First-principles data

We ran r²SCAN+U on Tl3Mo2Cl9 in R3m and found that its net magnetic moment μ is 0.00 μB per atom.

When tetragonal AgMnF3 in I4/mcm, tetragonal is calculated with HSE06, the volume is 13.8 Å^3/atom.

When Rb<sub>2</sub>Fe(SO<sub>4</sub>)F<sub>2</sub> in P2<sub>1</sub>/m is calculated with r²SCAN+U, the enthalpy of formation is -2.24 eV atom⁻¹.

We ran PBEsol on L11 PtCu (pressure: 15 GPa) and found that its calculated E<sub>gap</sub> is 0.00 eV.

When MnSnO4 in P2/c is calculated with PET-OMat, the temperature derivative of pressure at constant volume and 300 K from a machine-learned interatomic potential is 3.41 MPa/K.

We ran r2SCAN on SrCu2GeSe4 in Ama2 and found that its density is 5.25 g/cc, its energy relative to the most stable decomposition products is 12 meV atom⁻¹ and its cohesive energy of the solid is 3.76 eV atom⁻¹. As measured, SrCu2GeSe4 (Ama2) has a density of 5.279 g/cm³ (orthorhombic, single crystal, from X-ray cell).

When ReTcBr<sub>8</sub> in P2 is calculated with r²SCAN+rVV10, the maximum local magnetic moment is 1.92 μ_B, the saturation magnetization is 0.00 T and the FM stabilisation energy against the most favourable competing order is -46 meV per magnetic atom.

When Y<sub>3</sub>Ru<sub>2</sub>Te<sub>2</sub> in R-3m is calculated with r2SCAN, the spin polarization P of the electric current (P < 0 for minority spin) is -7 %, the smallest principal value of the plasma frequency tensor is 2.00 eV, the max. eigenvalue of the ω<sub>p</sub> tensor is 3.07 eV, the product of bulk resistivity and electron mean free path is 25.4 10⁻¹⁶ Ω m², the minimum ρλ over the transport axes is 20.4 10⁻¹⁶ Ω m² and the highest ρλ among the transport axes is 49.5 10⁻¹⁶ Ω m².

We ran r2SCAN on Na<sub>2</sub>Ag<sub>2</sub>Sn in Fdd2 and found that its enthalpy of formation is -0.14 eV atom⁻¹.

When a nanosheet of ZrSnS<sub>2</sub>Se<sub>2</sub> in Pm (thickness of 2 layers) is calculated with PBE+D3(BJ), the energy of cleavage is 0.37 J/m2.

We ran r²SCAN+rVV10 on RuPo2 in Pnnm and found that its elastic shear modulus is 58 GPa and its Young's modulus (Y) is 146 GPa.

When BaSiH<sub>2</sub> in P2<sub>1</sub>/m is calculated with HSE06, the volume is 18.1 Å^3/atom.

We ran r²SCAN+U on CrVO4-type indium(III) phosphate and found that its enthalpy of formation is -2.35 eV atom⁻¹.

We ran PBEsol on zinc-blende ZnS (+2.4% biaxial strain parallel to (001)) and found that its harmonic mean of the directional hole effective masses is 0.348 mₑ, its polycrystalline shear modulus in the Voigt-Reuss-Hill approximation is 34.23 GPa, its Young's modulus (Voigt–Reuss–Hill average) is 88.93 GPa, its energy difference ΔE with respect to the unstrained lattice is 5.319 meV atom⁻¹ and its ν<sub>VRH</sub> is 0.299. Experimentally, unstrained ZnS (F-43m) has a shear modulus of 30.9 GPa (isotropic average of measured elastic constants) and a Poisson's ratio of 0.28 (multispectral grade). Experimentally, unstrained ZnS (zinc blende, F-43m) has a Young's modulus of 74.5 GPa. Experimentally, unstrained ZnS (zincblende, F-43m) has a hole mass of 0.59 m_e (300 K).

When ZrOF in P4/mmm is calculated with r2SCAN, the volume is 13.4 Å^3/atom.

When Lu<sub>2</sub>(CN<sub>2</sub>)Cl<sub>4</sub> in C2/m is calculated with r²SCAN+D4, the density is 4.36 g/cc.